Simulation summary

Calculations on tetragonal LaAg12 (space group I4/mmm) with DFT (r2SCAN) yield a volume of 19 Å³ per atom. Calculations on cubic LiY2Ir (space group Fm-3m) with DFT (r2SCAN) yield a volume of 21 Å³ per atom. With DFT (r2SCAN), we obtain for orthorhombic WV3C4 (space group Pmm2) a volume of 10 Å³ per atom. Calculations on cubic Sr4Zn6F19 (space group I23) with DFT (r2SCAN) yield a volume of 13 Å³ per atom. With DFT (r2SCAN), we obtain for hexagonal Ca3MoN3 (space group P63/m) a volume of 18 Å³ per atom. With DFT (r2SCAN), we obtain for monoclinic tantalum diphosphide (space group C2/m) a volume of 16 Å³ per atom. With OFR2, we obtain for orthorhombic WMoRuCo (space group Pmm2) a volume of 14 Å³ per atom. With DFT (r2SCAN), we obtain for tetragonal ScTiRu2 (space group P4/mmm) a volume of 15 Å³ per atom. With DFT (r2SCAN), we obtain for orthorhombic Ru3O8 (space group Pmna) a volume of 11 Å³ per atom. Calculations on orthorhombic lithium ozonide (space group Imm2) with r2SCAN+rVV10 yield a volume of 9 Å³ per atom. Experiment gives it a volume of 9.78 Å³/atom (diffraction). With r2SCAN+rVV10, we obtain for monoclinic C12H17NO4 (space group C2/c) a volume of 9 Å³ per atom. Calculations on orthorhombic BiCu3Se4 (space group Pmn21) with DFT (r2SCAN) yield a volume of 23 Å³ per atom. Calculations on monoclinic BaCaCuS3 (space group C2/m) with DFT (r2SCAN) yield a volume of 24 Å³ per atom. With HISS, we obtain for Al2Ge2Se3S (space group Fmm2) a volume of 23 Å³ per atom. Calculations on monoclinic HfSiGe2O8 (space group C2/m) with AM05 yield a volume of 10 Å³ per atom. With DFT (r2SCAN), we obtain for CuZnP2O7 (space group P-1) a volume of 11 Å³ per atom. With SevenNet-l3i5 (machine-learned potential), we obtain for monoclinic RuNiCo4 (space group C2/m) a volume of 12 Å³ per atom. With hybrid DFT (HSE06), we obtain for tetragonal Sc2HfLi (space group P4/mmm) a volume of 23 Å³ per atom. With DFT (r2SCAN), we obtain for TlCuAlF6 (space group C2) a volume of 15 Å³ per atom. Calculations on Heusler YAg2In with DFT (r2SCAN) yield a volume of 21 Å³ per atom. In experiments on it, the volume is 20.66 Å³/atom (diffraction). With MACE-MPA-0 (machine-learned potential), we obtain for Fe2Co3Ga (space group P-3m1) (+1% biaxial strain in the (0001) plane) a volume of 12 Å³ per atom. Calculations on β-lead dioxide (-0.5% isotropic strain within the (110) plane) with DFT (r2SCAN) yield a volume of 14 Å³ per atom. Experimentally, unstrained PbO2 (P42/mnm) has a volume of 13.88 Å³/atom (diffraction). With DFT (r2SCAN), we obtain for orthorhombic Nb3Ru4Sn (space group Pmma) a volume of 16 Å³ per atom. With DFT (r2SCAN), we obtain for monoclinic Ag5Au5Sn2 (space group C2/m) a volume of 18 Å³ per atom. With PET-OMat-S (machine-learned potential), we obtain for trigonal GeSn2 (space group P-3m1) a volume of 32 Å³ per atom. With DFT-PBEsol, we obtain for tetragonal MoNi3Cu4 (space group P-4m2) a volume of 11 Å³ per atom. Calculations on monoclinic IrSbBr6 (space group C2) with r2SCAN+rVV10 yield a volume of 30 Å³ per atom. Calculations on tetragonal ZnNi3O4 (space group I4/mmm) with r2SCAN+U yield a volume of 9 Å³ per atom. Calculations on triclinic BaMnSn2F8 (space group P-1) with r2SCAN+U+rVV10 yield a volume of 16 Å³ per atom. Calculations on monoclinic CrSnSe3 (space group P21/m) with r2SCAN+rVV10 yield a volume of 23 Å³ per atom. With DFT (r2SCAN), we obtain for BaIrGe2 (space group Cmcm) a volume of 23 Å³ per atom. Calculations on tetragonal vanadium(IV) carbonate (space group I-42d) with r2SCAN+U yield a volume of 12 Å³ per atom.